r2SCAN run on AcReN2H in P4/mmm, No. 123 finished: convex hull distance ΔE_hull = 13 meV/atom, crystal binding energy relative to isolated atoms = 5.41 eV/atom, total density of states (TDOS) at E_F = 0.24 per eV per atom, unenhanced Sommerfeld coefficient γ = 2.80 mJ/(mol K²), calculated density = 11.76 g cm⁻³, heat of formation with spin-orbit effects included = -0.801 eV/atom
PBEsol+DMFT run on infinite-layer SrCuO2 in P4/mmm, +6.75% shear strain between [110] and [001] finished: linear specific heat coefficient γ = 2.780 mJ/(mol K²)
r²SCAN+rVV10 run on FrAuSiS3 in C2/m finished: vibrational entropy S_vib at T = 50 K = 52.2 J/(mol K), vibrational entropy S_vib at T = 100 K = 102.0 J/(mol K), vibrational entropy S_vib at T = 200 K = 172.2 J/(mol K), vibrational entropy S_vib at T = 298 K = 222.0 J/(mol K), vibrational entropy S_vib at T = 600 K = 319.2 J/(mol K), vibrational entropy S_vib at T = 1000 K = 394.2 J/(mol K)
PBEsol+DMFT run on Y-Ti-Pt compound YTiPt2 in P4/mmm, No. 123 finished: linear specific heat coefficient γ = 6.096 mJ/(mol K²)
r²SCAN+rVV10 run on La6Ru2PdBr3 (lanthanum ruthenium palladium bromide) in C2/m, No. 12 finished: convex hull distance ΔE_hull = 0.0 meV/atom, crystal binding energy relative to isolated atoms = 5.09 eV/atom, total density of states (TDOS) at E_F = 0.37 per eV per atom, unenhanced Sommerfeld coefficient γ = 10.4 mJ/(mol K²), calculated density = 6.52 g cm⁻³
PET-MAD, harmonic, on a structure that the potential relaxed and DFT didn't run on Ta4Si3 (tantalum silicide) in I4/mcm, No. 140 finished: upper edge divided by lower edge of the lowest-frequency gap in the phonon spectrum computed with a machine-learning force field (1 without a gap) = 1.1, MLIP zero-point energy E_ZPE = 41.1 meV/atom, harmonic lattice entropy at 298 K from ML force field phonons = 200.9 J/(mol K)
r2SCAN run on ThCr2Si2-type BaRh2As2 finished: molar heat capacity at constant volume at 50 K = 45.0 J/(mol K), molar heat capacity at constant volume at 100 K = 85.5 J/(mol K), molar heat capacity at constant volume at 200 K = 112.0 J/(mol K), molar heat capacity at constant volume at 298 K = 118.5 J/(mol K), molar heat capacity at constant volume at 600 K = 123.0 J/(mol K), molar heat capacity at constant volume at 1000 K = 124.0 J/(mol K) [experiment: heat capacity = 120 J/(mol K) (tetragonal ThCr2Si2 type, 300 K, heat capacity)]
r2SCAN run on CaRuO3 (calcium ruthenium oxide) in P6_322, No. 182 finished: convex hull distance ΔE_hull = 66 meV/atom, crystal binding energy relative to isolated atoms = 5.39 eV/atom, total density of states (TDOS) at E_F = 0.28 per eV per atom, unenhanced Sommerfeld coefficient γ = 3.25 mJ/(mol K²), calculated density = 4.71 g cm⁻³ [experiment: CaRuO3 (Pnma): Sommerfeld coefficient = 84 mJ/(mol K²) (fit between 3 and 10 K)]
r2SCAN run on CaNi4Sn in F-43m finished: convex hull distance ΔE_hull = 97 meV/atom, crystal binding energy relative to isolated atoms = 4.15 eV/atom, total density of states (TDOS) at E_F = 0.81 per eV per atom, unenhanced Sommerfeld coefficient γ = 11.40 mJ/(mol K²), calculated density = 7.70 g cm⁻³, heat of formation with spin-orbit effects included = -0.153 eV/atom
PBEsol+DMFT run on TiSe2 (titanium selenide) in R3m, No. 160 finished: linear specific heat coefficient γ = 1.473 mJ/(mol K²)
r²SCAN+U run on NiIr2F9 (nickel iridium fluoride) in P321, No. 150 finished: molar heat capacity at constant volume at 50 K = 50 J/(mol K), molar heat capacity at constant volume at 100 K = 122 J/(mol K), molar heat capacity at constant volume at 200 K = 208 J/(mol K), molar heat capacity at constant volume at 298 K = 247 J/(mol K), molar heat capacity at constant volume at 600 K = 283 J/(mol K), molar heat capacity at constant volume at 1000 K = 294 J/(mol K)
PBEsol+DMFT run on Y-Pd-Ag compound Y2PdAg in P4/mmm, No. 123 finished: linear specific heat coefficient γ = 7.792 mJ/(mol K²)
PBEsol+DMFT run on Ta-W-Co compound TaWCo6 in Pmm2, No. 25, (001)-plane biaxial strain: +2% finished: linear specific heat coefficient γ = 51.000 mJ/(mol K²)
r2SCAN run on Mg-Pd-Ag compound Mg8Pd2Ag in Cm, No. 8 finished: convex hull distance ΔE_hull = 34 meV/atom, crystal binding energy relative to isolated atoms = 2.57 eV/atom, total density of states (TDOS) at E_F = 0.33 per eV per atom, unenhanced Sommerfeld coefficient γ = 8.7 mJ/(mol K²), calculated density = 4.07 g cm⁻³
a learned potential, harmonic, on a structure that the potential relaxed and DFT didn't run on Zr3Ru in P4/mmm finished: upper edge divided by lower edge of the lowest-frequency gap in the phonon spectrum computed with a machine-learning force field (1 without a gap) = 1, MLIP zero-point energy E_ZPE = 28.0 meV/atom, harmonic lattice entropy at 298 K from ML force field phonons = 138.4 J/(mol K)
PBEsol+DMFT run on Cr-Co compound CrCo3 in P6_3/mmc, No. 194 finished: linear specific heat coefficient γ = 17.412 mJ/(mol K²)
PBEsol run on CaSnO3 in Cmcm finished: wavenumber of the lowest-lying optical phonon at the Brillouin zone centre (negative if imaginary) = 84.56 cm⁻¹, direction-averaged CLTE at 300 K = 9.364 ppm/°C, thermodynamic Grüneisen parameter γ_th at 300 K = 1.458, C_P(T = 300 K) = 100.50 J/(mol K), S at 298.15 K = 97.55 J/(mol K) [experiment: CaSnO3 (Pnma): standard entropy = 83.7 J/(mol K) (298 K)]
r²SCAN+rVV10 run on amorphous Si0.85Y0.15O1.93 (remark: a learned potential made the glass) finished: vibrational entropy at 300 K = 1.80 k_B per atom, ZPE = 99.0 meV/atom
r2SCAN run on La4NiIr3 in Pmm2 finished: convex hull distance ΔE_hull = 28 meV/atom, crystal binding energy relative to isolated atoms = 5.88 eV/atom, total density of states (TDOS) at E_F = 0.44 per eV per atom, unenhanced Sommerfeld coefficient γ = 8.32 mJ/(mol K²), calculated density = 10.38 g cm⁻³, heat of formation with spin-orbit effects included = -0.632 eV/atom
r2SCAN run on Ca-La-Mg compound CaLa2Mg3 in P4/mmm, No. 123 finished: convex hull distance ΔE_hull = 14 meV/atom, crystal binding energy relative to isolated atoms = 2.62 eV/atom, total density of states (TDOS) at E_F = 0.76 per eV per atom, unenhanced Sommerfeld coefficient γ = 10.80 mJ/(mol K²), calculated density = 3.42 g cm⁻³
r2SCAN run on AuGeAs in C2, No. 5 finished: molar heat capacity at constant volume at 50 K = 24.3 J/(mol K), molar heat capacity at constant volume at 100 K = 48.0 J/(mol K), molar heat capacity at constant volume at 200 K = 65.7 J/(mol K), molar heat capacity at constant volume at 298 K = 70.5 J/(mol K), molar heat capacity at constant volume at 600 K = 73.8 J/(mol K), molar heat capacity at constant volume at 1000 K = 74.4 J/(mol K)
PBEsol+DMFT run on Au-Ni compound Au7Ni2 in P-31m, No. 162 finished: linear specific heat coefficient γ = 25.776 mJ/(mol K²)
r²SCAN+rVV10, harmonic run on Sr5Bi2Te2 (strontium bismuth telluride) in R3, No. 146 finished: upper edge divided by lower edge of the lowest-frequency gap in the r2SCAN phonon spectrum (set to 1 without a gap) = 1, zero-point energy E_ZP from r2SCAN phonons = 16.7 meV/atom, r2SCAN vibrational entropy at 298 K = 429.3 J/(mol K)
r2SCAN run on Zr-Co-Ag compound Zr4CoAg in P4/mmm, No. 123 finished: convex hull distance ΔE_hull = 4 meV/atom, crystal binding energy relative to isolated atoms = 5.21 eV/atom, total density of states (TDOS) at E_F = 0.50 per eV per atom, unenhanced Sommerfeld coefficient γ = 7.08 mJ/(mol K²), calculated density = 7.36 g cm⁻³
r2SCAN run on Sb2O5 in C2/c, No. 15 finished: vibrational entropy S_vib at T = 50 K = 4.9 J/(mol K), vibrational entropy S_vib at T = 100 K = 24.5 J/(mol K), vibrational entropy S_vib at T = 200 K = 72.8 J/(mol K), vibrational entropy S_vib at T = 298 K = 117.6 J/(mol K), vibrational entropy S_vib at T = 600 K = 218.4 J/(mol K), vibrational entropy S_vib at T = 1000 K = 302.4 J/(mol K) [experiment: standard entropy = 29.9 cal/(mol K) (298 K)]
r2SCAN run on SrPd2Si in Cmcm finished: convex hull distance ΔE_hull = 37 meV/atom, crystal binding energy relative to isolated atoms = 4.42 eV/atom, total density of states (TDOS) at E_F = 0.39 per eV per atom, unenhanced Sommerfeld coefficient γ = 3.64 mJ/(mol K²), calculated density = 6.59 g cm⁻³
PBEsol run on ScAlIr2 in P4/mmm finished: direction-averaged CLTE at 300 K = 7.917 ppm/°C, thermodynamic Grüneisen parameter γ_th at 300 K = 1.961, C_P(T = 300 K) = 92.40 J/(mol K), S at 298.15 K = 115.52 J/(mol K)
PBEsol+DMFT run on Co-Au-In compound Co2AuIn in P4/mmm, No. 123 finished: linear specific heat coefficient γ = 82.76 mJ/(mol K²)
r²SCAN+U run on K2Fe(SO4)2·2H2O in P-1, No. 2 finished: vibrational entropy S_vib at T = 50 K = 32 J/(mol K), vibrational entropy S_vib at T = 100 K = 106 J/(mol K), vibrational entropy S_vib at T = 200 K = 239 J/(mol K), vibrational entropy S_vib at T = 298 K = 344 J/(mol K), vibrational entropy S_vib at T = 600 K = 580 J/(mol K), vibrational entropy S_vib at T = 1000 K = 783 J/(mol K)
PBEsol+DMFT run on Ta-Ni compound Ta3Ni2 in I4/mmm, No. 139 finished: linear specific heat coefficient γ = 8.910 mJ/(mol K²)
r2SCAN run on Hf-Nb compound HfNb5 in Cmmm, No. 65 finished: convex hull distance ΔE_hull = 43 meV/atom, crystal binding energy relative to isolated atoms = 6.38 eV/atom, total density of states (TDOS) at E_F = 1.50 per eV per atom, unenhanced Sommerfeld coefficient γ = 21.24 mJ/(mol K²), calculated density = 9.55 g cm⁻³, heat of formation with spin-orbit effects included = 0.041 eV/atom
a learned potential, quasi-harmonic to first order, at constant pressure, on a structure that the potential relaxed and DFT didn't run on BeSiN2 in Pmc21 finished: MLIP-predicted specific heat at constant pressure at 300 K = 50.0 J/(mol K)